| Crystal | Space group | System | Theory | Remark | Result | lab value |
|---|---|---|---|---|---|---|
| NdSF | P4/nmm | fluorine vacancy (VF), in the growth that favours it most | r²SCAN with HSE06 band edges | - | defect formation energy at mid-gap -0.39 eV | - |
| SrAgBr6 | P-1 | - | PBEsol | - | bulk modulus K 11 GPa | - |
| La2MgTiO6 | P21/c | - | r2SCAN | - | electron effective mass m_e* along the b direction 2.1 mₑ; electron m* at 14° relative to the c axis 3.6 mₑ; m_e* (14° from a*) 4.2 mₑ | - |
| ZrAu3 | Pmmn | - | r2SCAN | - | high-frequency edge of the phonon DOS 181 1/cm; mean vibrational frequency 104 1/cm; Debye temperature from the first moment of the phonon density of states 199 K; width of the widest forbidden frequency range between phonon bands 0 1/cm; zero-point energy 19.3 meV per atom; specific heat capacity at constant volume c_V (T = 298 K) 0.143 J/(g K) | - |
| MgZrNi4 | F-43m | - | rVV10 | - | N(E) within ~0.4 eV of E_F 0.771 states/eV per atom; modulus of rigidity (Hill average) 69.35 GPa; Hill Young's modulus E_H 180.4 GPa; elastic stiffness constant C11 220.4 GPa; elastic stiffness constant C12 115.7 GPa; elastic stiffness constant C44 83.70 GPa | - |
| Ag2HfBr4Cl2 | C2/m | - | HSE06+D3 | - | mean interatomic distance between chlorine and its 3 nearest neighbouring atoms 2.740 Å; mean interatomic distance between bromine and its 3 nearest neighbouring atoms 2.778 Å | - |
| NbTa2C2 | R-3m | - | HSE06 | - | ΔE_f -0.77 eV per atom | - |
| Y2CoP | Amm2 | - | r2SCAN | - | mean atomic volume 20.6 Å³ per atom | - |
| Ga5Al3N8 | Amm2 | - | r2SCAN | - | m_e* 0.23 mₑ | - |
| MgMnTeO6 | P312 | at 300 K | r²SCAN+U | - | median heat-carrier speed in the least thermally conductive direction 2.2 km/s; median lifetime of heat-carrying phonons along the direction of lowest thermal conductivity 13 ps | - |
| Sr3Pt3Si | C2/m | - | r2SCAN | - | resistivity–mean free path product along the worst axis 64.0 ×10⁻¹⁶ Ω m² | - |
| Zr3Ti | Cmcm | - | r2SCAN | - | ΔE_f 0.06 eV per atom | - |
| BaPd2P4 | I4/mmm | - | r2SCAN | - | superconducting gap Δ 0.026 meV; superconducting London penetration depth 79 nm; coherence length in the superconducting state 3000 nm; renormalized Sommerfeld coefficient γ_0(1 + λ_ep) 5.5 mJ/(K² mol of formula units); density of states at the Fermi level for both spins 0.24 per eV per atom; plasma frequency ω_p 3.0 eV | - |
| CeCuGeH | P-3m1 | - | r2SCAN | - | nearest-neighbour Cu–H distance 1.66 Å; nearest-neighbour Ce–H distance 2.43 Å; nearest-neighbour Cu–Ge distance 2.43 Å; nearest-neighbour Ce–Ge distance 3.05 Å | - |
| CrAu3 | I4/mmm | - | r2SCAN | - | magnetic moment 0.00 μB per atom | - |
| Rb4NaAgLi2Te4 | I-42m | - | HSE06 | - | mean atomic volume 34.1 Å³ per atom | - |
| C5H7Br2ClN2O | P21/c | - | r²SCAN+rVV10 | - | calculated E_g 2.60 eV | - |
| calcium niobium oxynitride | P21/c | - | r2SCAN | - | Ca-site V_zz -1.55 ×10²¹ V/m²; electric field gradient asymmetry η at the calcium nucleus 0.83; absolute value of the nuclear quadrupole coupling constant of calcium 1.52 MHz; Ca NQR frequency ν_NQR (highest line) 0.302 MHz; N-site V_zz -3.53 ×10²¹ V/m²; electric field gradient asymmetry η at the nitrogen nucleus 0.35 | - |
| a-Al2HfO5 | - | tantalum dopant on a hafnium site (TaHf) | HSE06 | this method missed its lab check; a learned potential made the glass; only 2 of 6 sites gave a value | site-to-site standard deviation of the vertical transition level (0 → -1) relative to the valence band maximum 0.10 eV | - |
| Ba2NiTe4O10Cl2 | P-1 | - | r²SCAN+U | - | ΔE to next VB (same spin) 0.13 eV | - |
| B20 ruthenium monosilicide | - | +1.5% biaxial strain in the (111) plane, other dimensions held | HSE06 | - | calculated direct gap E_g,dir 0.860 eV | unstrained RuSi (P213): band gap 0.26 eV (electrical transport) |
| double perovskite Sr2ErRuO6 | - | - | r2SCAN | - | Curie–Weiss temperature excluding 4f moments -216 K | - |
| ordered GaTe0.25Se0.75 | P63mc | - | r²SCAN+rVV10 | - | 11 component of the elastic stiffness tensor in Voigt notation 96.7 GPa; 12 component of the elastic stiffness tensor in Voigt notation 25.4 GPa; 13 component of the elastic stiffness tensor in Voigt notation 10.1 GPa; 33 component of the elastic stiffness tensor in Voigt notation 32.6 GPa; 44 component of the elastic stiffness tensor in Voigt notation 9.4 GPa | - |
| VFe4Ir | F-43m | - | r2SCAN | - | nearest-neighbour Fe–Fe distance 2.37 Å; nearest-neighbour Fe–Ir distance 2.78 Å; nearest-neighbour V–Fe distance 2.78 Å | - |